First-principles data

When NbRu2Zn (space group Fm-3m) (cell parameters taken from WRu2Zn) is calculated with r2SCAN meta-GGA, the bulk modulus B0 is 273 GPa.
We ran DFT-LDA on Zr2PdSi2 (space group Immm) (remark: doubtful: it includes the strain energy of another functional's geometry) and found that its formation energy from the elements is -1.0 eV/atom.
We ran HSE06 hybrid DFT on Y2NS (space group P6_3/mmc) and found that its computed bandgap is 0.0 eV.
When Sr2Co2GaGe (space group P4mm) is calculated with HSE06 hybrid DFT (remark: doubtful: a missing or small moment may come from starting with too little spin, or none), the formation energy from the elements is -0.1 eV/atom.
When RuO2 (100) on MoO3 (100) is calculated with r²SCAN+rVV10 (remark: this method failed a lab check: work of separation), the ideal work of separation is 0.195 J/m^2.
When ordered MoTe0.5SeS0.5 (space group P3m1) is calculated with r²SCAN+rVV10, the atomic volume is 21 Å³ per atom.
We ran r2SCAN meta-GGA on SnP2N4 (space group Cmm2) and found that its hole effective mass along the c axis is 1.7 m₀, its hole mass along the b-axis is 2.5 m₀ and its effective mass of holes in the a direction is 4.3 m₀.
We ran r2SCAN meta-GGA on B20 NiSi (space group P2_13) and found that its lowest ω_opt(Γ) (< 0 if imaginary) is 122.0 cm^-1.
We ran r2SCAN meta-GGA on Gd2Pd6Si (space group R-3m) and found that its Vzz(Gd) is 1.88 ×10²¹ V/m², its Gd quadrupolar asymmetry parameter ηQ is 0.00, its absolute value of eQV_zz/h at the gadolinium nucleus is 57.6 MHz, its highest NQR transition frequency for Gd is 28.8 MHz, its Vzz(Pd) is -8.35 ×10²¹ V/m² and its Pd quadrupolar asymmetry parameter ηQ is 0.76.
We ran r2SCAN meta-GGA on Er2Mg (space group I4/mmm) and found that its number of interstitial electrons per formula unit is 0.13.
When LiMg2Rh (space group Fm-3m) is calculated with r2SCAN meta-GGA, the DOS at the Fermi level is 0.33 per eV per atom.
We ran the study of a defect (r²SCAN, against HSE06's band edges) on the point defect Na_{Mg} in Mg2ZnAs2 (space group P3m1) and found that its ΔEf of the defect at midgap under optimal growth conditions for its formation is -0.17 eV.
When Ce3Ni2O6 (space group I4/mmm) is calculated with PET-OMat-S (machine-learned potential), the lowest ω_opt(Γ) (< 0 if imaginary) is 42.44 cm^-1.
We ran r²SCAN+rVV10 on Rh3Bi14 (space group Fddd) and found that its Rh 4d PDOS at EF (states/eV/Rh atom) is 0.44, its Bi 6s PDOS at EF (states/eV/Bi atom) is 0.038 and its Bi 6p PDOS at EF (states/eV/Bi atom) is 0.37.
When Tb12Re5C15 (space group P-62m) is calculated with r2SCAN meta-GGA, the interband imaginary permittivity ε″ at 3 eV is 12 and the interband imaginary permittivity ε″ at 5 eV is 7.7.
We ran r2SCAN meta-GGA on spinel Cu2GeO4 (space group I41/amd) and found that its total magnetic moment per atom is 0.0 μ_B/atom.
When SnP4O12 (space group C2/c) is calculated with r2SCAN meta-GGA, the E_hull is 32 meV per atom, the atomisation energy per atom is 5.15 eV/atom, the density is 3.57 g cm⁻³ and the SOC-corrected formation energy is -2.155 eV/atom.
When ScNbPt2Sn2 (space group Pmn2_1) is calculated with r2SCAN meta-GGA, the E_hull is 14 meV per atom, the atomisation energy per atom is 5.67 eV/atom, the density is 10.18 g cm⁻³ and the SOC-corrected formation energy is -0.938 eV/atom.
When LiMoN2 (space group P63/mmc) is calculated with r2SCAN meta-GGA, the formation energy from the elements is -0.7 eV/atom. Measurements on LiMoN2 (R3) find a formation enthalpy of -390 kJ/mol (high-temperature calorimetry).
When Ag2Sn3Se8 (space group C2/m) is calculated with r²SCAN+rVV10, the mean Bader charge on silver atoms is 0.42 e, the mean Bader charge on tin atoms is 1.35 e and the mean Bader charge on selenium atoms is -0.61 e.
When CsGdCdO3 (space group Cmcm) is calculated with r2SCAN meta-GGA, the hole effective mass along the c axis is 2.9 m₀ and the effective mass of holes in the a direction is 3.0 m₀.
We ran r²SCAN+rVV10 on ThIBr (space group P3m1) and found that its Br quadrupolar asymmetry parameter ηQ is 0.00.
When Ba2Ni2ClF7 (space group P21/m) is calculated with r²SCAN+U, the hole mass along the b-axis is 2.5 m₀ and the hole effective mass along the c axis is 12 m₀.
We ran r2SCAN meta-GGA on Pd2CuAu2 (space group C2/m) and found that its mean Bader charge on palladium atoms is -0.02 e, its mean Bader charge on copper atoms is 0.35 e and its mean Bader charge on gold atoms is -0.15 e.
We ran r²SCAN+rVV10 on BaAlAs2 (space group Immm) and found that its Vzz(Ba) is 9.65 ×10²¹ V/m², its Ba quadrupolar asymmetry parameter ηQ is 0.27, its absolute value of eQV_zz/h at the barium nucleus is 55.1 MHz, its highest NQR transition frequency for Ba is 27.9 MHz, its Vzz(Al) is 1.62 ×10²¹ V/m² and its Al quadrupolar asymmetry parameter ηQ is 0.85.
We ran r2SCAN meta-GGA on Zr2In3 (space group P4/m) and found that its mean Bader charge on zirconium atoms is 0.98 e and its mean Bader charge on indium atoms is -0.66 e.
When Y3Fe8Al (space group R3m) is calculated with r2SCAN meta-GGA, the formation energy from the elements is 0.0 eV/atom.
When La3Co2Zn3 (space group Cmcm) is calculated with r2SCAN meta-GGA, the Co–Zn nearest-neighbor distance is 2.50 angstrom, the La–Zn nearest-neighbor distance is 2.99 angstrom and the La–Co nearest-neighbor distance is 3.00 angstrom.
We ran WC on the neutral point defect V_{P} (site 4 of 6) in ordered In0.375Ga0.625P (space group Pmm2) (calculated in a cell of 32 atoms) and found that its computed energy separation between the highest filled and lowest empty states is 0.000 eV.
When NaVO2F2 (space group P2_1) is calculated with r2SCAN meta-GGA, the index of refraction (polarization at polar angle 73° from z, azimuth 180° from x) is 1.559, the index of refraction (polarization at polar angle 17° from z, azimuth 0° from x) is 1.671 and the refractive index for polarisation parallel to the b-axis is 2.083.
We ran r2SCAN meta-GGA on TaWMo2Si2Ge6 (space group Imm2) and found that its density is 9.732 g cm⁻³, its avg. NN distance rNN is 2.668 angstrom, its lattice constant a is 4.679 angstrom, its length of lattice vector b is 9.355 angstrom, its c-axis length is 8.176 angstrom and its average of the 10 shortest interatomic distances from the Ta site is 2.710 angstrom.
We ran a dielectric-dependent hybrid+SOC on the junction between PbHfO3 and LaYO3 (substrate: LaIn0.75Y0.25O3(001)) (remark: this method failed a lab check: barrier for electrons) and found that its Ec(LaYO3) - Ec(PbHfO3) is 3.067 eV.